{"compound": "Sr3OI4", "space_group": "P-1", "method": "r²SCAN+rVV10", "magnetic moment [μB/atom]": 0.0}
{"compound": "Co₄GePt", "space_group": "P-6m2", "method": "MACE-MPA-0 (machine-learned potential)", "enthalpy of formation [eV atom⁻¹]": 0.0}
{"compound": "Cd₂Sb₂Sr", "space_group": "P-3m1", "method": "PET-OMAD-S (machine-learned potential)", "cell volume per atom [Å³ per atom]": 30, "experimental value": "volume = 30.04 Å³/atom (diffraction)"}
{"compound": "CuIn₂", "space_group": "Fm-3m", "method": "isotropic Eliashberg theory in r²SCAN", "superconducting Tc within the isotropic approximation to Eliashberg theory [K]": 0.0}
{"compound": "LiS₂Sm", "space_group": "P6₃mc", "method": "vdW-DF-cx", "cell volume per atom [Å³ per atom]": 21}
{"compound": "OSeZr", "space_group": "Pnma", "method": "a learned potential, on a structure that the potential relaxed and DFT didn't", "volume after relaxation with a machine-learning interatomic potential instead of DFT [Å³ per atom]": 17.97, "E_f (MLIP energy and geometry, not DFT-relaxed) [eV atom⁻¹]": -2.620, "energy relative to competing phases from a machine-learning potential, on a geometry optimized with the potential but not with DFT [meV per atom]": 48}
{"compound": "BaPt₂Ra₃", "space_group": "P3m1", "method": "PBEsol with the coupling to phonons", "linear specific heat coefficient [mJ/(mol K²)]": 6.37}
{"compound": "Lu₄Mg₁₃Nd₃", "space_group": "P4mm", "method": "r²SCAN", "theoretical density [g/cm³]": 4.68, "energy relative to competing phases [meV per atom]": 28}
{"compound": "Bi₄CsSeV₃", "space_group": "P6/mmm", "method": "r²SCAN", "remark": "the magnetic order is undecided", "lowest energy among non-FM spin configurations, referenced to FM [meV per magnetic atom]": -158}
{"compound": "cubic BN", "system": "biaxial ε∥ = +0.5%, (001) plane", "method": "DFT-LDA", "calculated minimum direct band gap [eV]": 8.597, "experimental value": "BN (hexagonal layered, P63/mmc): smallest direct gap = 6.36 eV (film, 300 K, photocurrent excitation spectroscopy)"}
{"compound": "LiCaC2N", "space_group": "P1", "method": "r²SCAN", "theoretical density [g/cm³]": 2.29, "cohesion energy [eV atom⁻¹]": 5.21}
{"compound": "AsB₂Sb", "space_group": "P-4m2", "system": "substitutional Sn impurity at the Sb site, 1 of 8 replaced", "method": "GGA-PBE", "lattice constant a [angstrom]": 3.562, "cell parameter along the c axis [angstrom]": 5.079, "average nearest-neighbor distance at the 4-coordinate dopant site [angstrom]": 2.257, "relative variation of the volume per atom [%]": -0.128}
{"compound": "AlB₄Mn₂", "space_group": "Immm", "method": "r²SCAN", "enthalpy of formation [eV atom⁻¹]": -0.3}
{"compound": "As₃IrRuS", "space_group": "P-1", "method": "r²SCAN", "magnetic moment [μB/atom]": 0.0}
{"compound": "BH₂Ni₃", "space_group": "Cmcm", "method": "r²SCAN", "theoretical density [g/cm³]": 7.57, "cohesion energy [eV atom⁻¹]": 4.23, "density of states at the Fermi level [per eV per atom]": 0.315}
{"compound": "WSSe", "system": "sheet", "method": "DFT-LDA", "calculated minimum direct band gap [eV]": 1.890}
{"compound": "wurtzite TeZn", "system": "(10-10)-oriented surface, film thickness 3.7 Å", "method": "PBE+D3(BJ)", "surface ionization potential [eV]": 5.3, "experimental value": "TeZn (cubic): surface ionisation energy = 5.76 eV (298 K, photoelectric threshold)"}
{"compound": "F₃Mg₃N", "space_group": "Pm-3m", "method": "GGA-PBEsol", "lowest optical-branch frequency at the BZ center (negative for an imaginary mode) [1/cm]": 191.8, "mean κ_lat (T = 300 K) [W m-1 K-1]": 17.76, "Tr(κL)/3 at 300 K with zero isotopic mass variance [W m-1 K-1]": 18.24}
{"compound": "pure-silica chabazite (O₂Si)", "space_group": "R-3m", "method": "r²SCAN", "enthalpy of formation [eV atom⁻¹]": -3.0, "experimental value": "O2Si (alpha, P3121): formation enthalpy = -910.94 kJ/mol (298 K)"}
{"compound": "BaN₆", "space_group": "C2/m", "method": "HSE", "calculated direct gap Eg^dir [eV]": 3.84}
{"compound": "O₄PPr₃Zn", "space_group": "R-3m", "method": "r²SCAN", "weighted surface energy γ̄ (Wulff shape) [J m-2]": 0.89, "Wulff area ratio A_{hkl}/A_total for the dominant form [%]": 42, "equilibrium morphology flatness": 1.5, "elongation of the equilibrium crystal shape": 1, "sphericity of the Wulff shape": 0.87, "formation energy at a particle size of 5 nm [eV atom⁻¹]": -2.698}
{"compound": "WC-type BOs", "method": "time-dependent LDA", "TDDFT principal electron energy-loss peak position [eV]": 30.3}
{"compound": "Ge₂Pt₂Th", "space_group": "P4/nmm", "method": "r²SCAN+rVV10", "cell volume per atom [Å³ per atom]": 19}
{"compound": "AgBrTe₄Zn₄", "space_group": "R3m", "method": "r²SCAN", "r2SCAN high-frequency relative permittivity": 6.98}
{"compound": "B2PSb", "space_group": "R3m", "system": "-1.5% uniaxial strain along [0001]", "method": "PBE+D3", "calculated VBM–CBM gap [eV]": 0.4}
{"compound": "beta-C₂O₄Zn", "method": "r²SCAN, of the electrons alone, at long wavelengths", "birefringence Δn": 0.218, "refraction index": 1.752}
{"compound": "Cu₃SbTe₄", "space_group": "P-43m", "method": "GGA-PBEsol", "cell volume per atom [Å³ per atom]": 24}
{"compound": "AgSrLuTe3", "space_group": "Cmcm", "method": "r²SCAN+rVV10", "bulk modulus B0 [GPa]": 43}
{"compound": "ZrI4", "space_group": "P2/m", "method": "GGA-PBE", "cell volume per atom [Å³ per atom]": 47}
{"compound": "breithauptite (NiSb)", "space_group": "P6₃/mmc", "method": "r²SCAN", "magnetic moment [μB/atom]": 0.0}
{"compound": "CuP₃Si₂", "space_group": "Cc", "method": "r²SCAN+rVV10", "m*_DOS,e [m0]": 0.77, "minimum directional electron effective mass [m0]": 0.18, "electron effective mass in the heaviest direction [m0]": 4.25, "energy separation to the next conduction band at the CBM [eV]": 0.71, "density of states effective mass of holes mdh [m0]": 1.31, "effective hole mass mh* along the direction of smallest mass [m0]": 0.25}
{"compound": "B₂O₆W", "space_group": "C2", "method": "r²SCAN", "theoretical density [g/cm³]": 4.53, "energy relative to competing phases [meV per atom]": 45, "cohesion energy [eV atom⁻¹]": 6.55}